Calculated properties

| Crystal | Space group | Case | observed | Functional | Calculated band gap [eV] |
|---|---|---|---|---|---|
| wurtzite ZnTe | - | +3.38% shear strain between [1-100] and [11-20] | ZnTe (P63mc): band gap = 2.3 eV (nanostructure, micro-photoluminescence of single nanowires at room temperature) | r²SCAN | 1.75 |
| triclinic Cd4Rb3CsO2Se4 | P1 | - | - | HSE12s | 2.52 |
| monoclinic Ca2CuGe2 (calcium copper germanide) | C2/m | - | - | HSE06 | 0.00 |
| tetragonal Sr-Mg-Ag-Sn compound SrMgAgSn2 | I-4m2 | +3% uniaxial strain along [001] | - | HSE03 | 0.00 |
| CsRb2Cl3 | Immm | - | - | HSE06 | 6.24 |
| tetragonal Cd2SSe | P-4m2 | +1.5% biaxial strain in the (110) plane | - | B3LYP | 1.81 |
| rhombohedral InO3H3 | R-3 | - | InO3H3 (cubic, Im-3): band gap = 4.99 eV (powder, UV-vis diffuse reflectance) | optB86b-vdW | 2.85 |
| monoclinic InAl3Ga2N6 (indium aluminum gallium nitride) | Cm | +3% biaxial strain in the (001) plane, other dimensions held | - | HSE06 | 3.21 |